How well do first-principles methods describe AlB2-type UB2?

Debye temperature
- calculated, r2SCAN: 594 K
- lab: 490.4 K (polycrystal, from elastic constants, resonant ultrasound)

Band gap
- calculated, HISS: 0.00 eV
- calculated, r²SCAN+D4+SOC: 0.00 eV
- calculated, HSE06: 0.00 eV
- calculated, r2SCAN: 0.00 eV
- calculated, PBEsol: 0.00 eV
- calculated, PBE: 0.00 eV
- calculated, OFR2: 0.00 eV
- calculated, PBEsol+SOC: 0.00 eV
- lab: 0 eV (a metal, no gap)

Young's modulus
- calculated, PBEsol: 514 GPa
- calculated, r2SCAN: 476 GPa
- lab: 316.3 GPa (polycrystal, resonant ultrasound)

Cohesive energy
- calculated, r2SCAN: 6.55 eV/atom
- calculated, PBE: 6.85 eV/atom
- calculated, r²SCAN+rVV10: 6.8 eV/atom
- lab: 430.3 kcal/mol, or 6.22 eV per atom (derived from the formation enthalpy)

Lattice constant a
- calculated, vdW-DF2: 3.161 Å
- calculated, revTPSS: 3.06 Å
- calculated, LDA: 3.027 Å
- calculated, BEEF-vdW: 3.092 Å
- calculated, PBEsol: 3.054 Å
- calculated, rVV10: 3.117 Å
- calculated, RPBE: 3.105 Å
- calculated, PBE0: 3.105 Å
- calculated, PBE+D3: 3.048 Å
- calculated, r2SCAN: 3.077 Å
- calculated, revPBE+D3: 3.031 Å
- calculated, HSE06: 3.1 Å
- calculated, optB86b-vdW: 3.079 Å
- calculated, SCAN: 3.032 Å
- lab: 3.136 Å (AlB2 type)
- lab: 3.131 Å (AlB2 type)
- lab: 3.129 Å (hexagonal)
- lab: 3.131 Å (hexagonal, B-poor)

Formation energy
- calculated, optB88-vdW: -0.581 eV/atom
- calculated, rVV10: -0.584 eV/atom
- calculated, r²SCAN+D3: -0.603 eV/atom
- calculated, LDA: -0.558 eV/atom
- calculated, r²SCAN, corrected for spin-orbit coupling: -0.626 eV/atom
- calculated, PET-OMATPES (a learned potential that was trained on r²SCAN), at its own relaxed structure and not DFT's: -0.602 eV/atom
- calculated, HSE06: -0.698 eV/atom
- calculated, BEEF-vdW, with its ensemble's spread: -0.614 eV/atom
- calculated, revTPSS: -0.641 eV/atom
- calculated, r2SCAN: -0.597 eV/atom
- calculated, PBEsol: -0.587 eV/atom
- calculated, r²SCAN+rVV10, corrected for spin-orbit coupling: -0.628 eV/atom
- calculated, PBE0: -0.716 eV/atom
- calculated, PBE: -0.587 eV/atom
- lab: -39.3 kcal/mol, or -0.568 eV/atom (formation enthalpy, 298 K)
- lab: -164.43 kJ/mol, or -0.56807 eV/atom (formation enthalpy, 298 K)